| Formula | Symmetry | System | Functional | Result | observed |
|---|---|---|---|---|---|
| Na5Ce3Te8 | R-3m | - | r²SCAN+rVV10 | mean energy of the filled tellurium 5p states measured from the Fermi level -1.62 eV | - |
| CsBaFe2Br8 | P1 | - | r²SCAN+U+rVV10 | computed lowest direct bandgap 0.84 eV | - |
| rutile molybdenum(IV) oxide | P42/mnm | - | MACE-MPA-0 (machine-learned potential) | mean atomic volume 12.2 Å³ per atom | volume 11.02 Å³/atom (diffraction) |
| Cu3Sn | Immm | - | SevenNet-0 (machine-learned potential) | mean atomic volume 14.4 Å³ per atom | Cu3Sn (Cmcm): volume 14.29 Å³/atom (293 K, diffraction) |
| Sn3Ge2Te6 | R-3m | - | r²SCAN+rVV10 | plasma frequency ωp 2.83 eV; Fermi velocity vF (rms) 4.32 ×10⁵ m/s; resistivity–mean free path product (ρλ) 29.7 ×10⁻¹⁶ Ω m²; min. plasma freq. 2.14 eV; largest principal plasma frequency 3.11 eV; ρ × λ (best axis) 24.8 ×10⁻¹⁶ Ω m² | - |
| Ca2AgZn3Ge4 | P-4m2 | - | r2SCAN | ⟨ε2^inter⟩ (800–2500 nm) 27 | - |
| Na6CoBr8 | R-3m | - | r²SCAN+U+rVV10 | me* (DOS) 18 mₑ; CB effective density of states at 300 K 1.9e+21 cm^-3; energy difference from the first conduction band to the next with the same spin 0.41 eV; hole mass 3.0 mₑ; hole density-of-states effective mass 3.5 mₑ; effective density of states in the valence band at 300 K 1.6e+20 cm^-3 | - |
| Ac3Os4Ge13 | I-4m2 | (103) surface | r2SCAN | surface energy 0.90 J/m^2 | - |